Calculated properties

hexagonal NbMoC2 (P6_3/mmc, no. 194) was studied in PBEsol+DMFT, where its electronic specific heat coefficient equals 11.296 mJ/(mol K²). tetragonal TiW3 (P4/mmm, no. 123) was studied in PBEsol+DMFT, where its electronic specific heat coefficient equals 8.440 mJ/(mol K²). Within PBEsol+DMFT, hexagonal ScNi2Sb (P6_3/mmc, no. 194) is found to have an electronic specific heat coefficient of 9.908 mJ/(mol K²). monoclinic WAg2Ni2 (C2/m, no. 12) was studied in PBEsol+DMFT, where its electronic specific heat coefficient equals 2.655 mJ/(mol K²). Within PBEsol+DMFT, tetragonal SrIrFeB2 (I-4m2, no. 119) is found to have an electronic specific heat coefficient of 15.575 mJ/(mol K²). Within PBEsol+DMFT, orthorhombic Rh2AgZn3 (Cmmm, no. 65) is found to have an electronic specific heat coefficient of 2.148 mJ/(mol K²). The (11-20) surface of PtPdNi2 (R-3m) (4.0 Å film) was studied in PBEsol+DMFT, where its electronic specific heat coefficient equals 78.84 mJ/(mol K²). cubic Na2Rh (Fm-3m, no. 225) was studied in PBEsol+DMFT, where its electronic specific heat coefficient equals 94.47 mJ/(mol K²). tetragonal LiCo2SbSe4 (I-42m, no. 121) (-1.5% equibiaxial strain in (001), other strain components zero) was studied in PBEsol+DMFT, where its electronic specific heat coefficient equals 38.136 mJ/(mol K²). Within PBEsol+DMFT, orthorhombic Fe3Al2 (Fdd2, no. 43) (-2.4% equibiaxial strain in (010), other strain components zero) is found to have an electronic specific heat coefficient of 44.510 mJ/(mol K²). Within PBEsol+DMFT, rhombohedral TaMo4 (R-3m, no. 166) is found to have an electronic specific heat coefficient of 5.860 mJ/(mol K²). rhombohedral Mn2Fe2Co3 (R3m, no. 160) was studied in PBEsol+DMFT, where its electronic specific heat coefficient equals 57.288 mJ/(mol K²). Within PBEsol+DMFT, L12 Ni3Ge (Pm-3m, no. 221) is found to have an electronic specific heat coefficient of 7.856 mJ/(mol K²). Within PBEsol+DMFT, a (001) film of MoRu6 (about 12 Å thick ({210} on the underlying cubic axes)) is found to have an electronic specific heat coefficient of 23.317 mJ/(mol K²). the tetragonal Rh2In2Sn (1 0 0) surface (P4/mbm, no. 127) (3.5 Å thin film) was studied in PBEsol+DMFT, where its electronic specific heat coefficient equals 10.360 mJ/(mol K²). Within PBEsol+DMFT, orthorhombic FePt3B4 (Pmm2, no. 25) (in the unit cell of FeNi3B4) is found to have an electronic specific heat coefficient of 7.240 mJ/(mol K²). cubic HfPdNiAl (F-43m, no. 216) was studied in PBEsol+DMFT, where its electronic specific heat coefficient equals 6.796 mJ/(mol K²). hexagonal Ta3Co2Ga3 (P-62m, no. 189) was studied in PBEsol+DMFT, where its electronic specific heat coefficient equals 27.712 mJ/(mol K²). Within PBEsol+DMFT, the tetragonal Cu2SiSe4 (1 0 1) surface (I-42m, no. 121) (14.2 Å thin film) is found to have an electronic specific heat coefficient of 11.116 mJ/(mol K²). cubic Co7Al (Fm-3m, no. 225) (+1.6% equibiaxial strain in (001), other strain components zero) was studied in PBEsol+DMFT, where its electronic specific heat coefficient equals 97.76 mJ/(mol K²). tetragonal FeSb2 (I4/mcm, no. 140) was studied in PBEsol+DMFT, where its electronic specific heat coefficient equals 21.057 mJ/(mol K²). Within PBEsol+DMFT, the (001) surface of MgRh2Si (Cmcm) (7.0 Å film) is found to have an electronic specific heat coefficient of 5.988 mJ/(mol K²). tetragonal CaFeSb2 (P4/nmm, no. 129) was studied in PBEsol+DMFT, where its electronic specific heat coefficient equals 12.512 mJ/(mol K²). Within PBEsol+DMFT, rhombohedral VMo4 (R-3m, no. 166) is found to have an electronic specific heat coefficient of 6.915 mJ/(mol K²). Within PBEsol+DMFT, RuO2 (P42/mnm) is found to have an electronic specific heat coefficient of 14.409 mJ/(mol K²). In the lab, RuO2 (P42/mnm) shows a Sommerfeld coefficient of 5.13 mJ/(mol K²) (from 1.1 to 10 K, from the heat capacity, on a single crystal). tetragonal Mn3P (I-4, no. 82) (under uniaxial strain of -1.6% in the [001] direction) was studied in PBEsol+DMFT, where its electronic specific heat coefficient equals 26.368 mJ/(mol K²). Experiment gives unstrained Mn3P (I-4) a Sommerfeld coefficient of 104 mJ/(mol K²). Within PBEsol+DMFT, monoclinic Co4Pd3Pt2 (C2/m, no. 12) (in the unit cell of Co4Pd3Ni2) is found to have an electronic specific heat coefficient of 133.83 mJ/(mol K²). RuIrO4 (Pmn21) (+2.4% biaxial strain in the (001) plane) was studied in PBEsol+DMFT, where its electronic specific heat coefficient equals 11.952 mJ/(mol K²). tetragonal Ti2Co (I4/mmm, no. 139) (under uniaxial strain of +2.4% in the [110] direction) was studied in PBEsol+DMFT, where its electronic specific heat coefficient equals 9.369 mJ/(mol K²). Measurements on Ti2Co (Fd-3m) find a Sommerfeld coefficient of 5.85 mJ/(mol K²) (by heat capacity, on a single crystal). tetragonal TaVIr2 (I4/mmm, no. 139) was studied in PBEsol+DMFT, where its electronic specific heat coefficient equals 11.892 mJ/(mol K²). Within PBEsol+DMFT, orthorhombic MnB4 (Immm, no. 71) is found to have an electronic specific heat coefficient of 10.735 mJ/(mol K²). Within PBEsol+DMFT, tetragonal TaTi2O6 (P4_2/mnm, no. 136) is found to have an electronic specific heat coefficient of 24.084 mJ/(mol K²).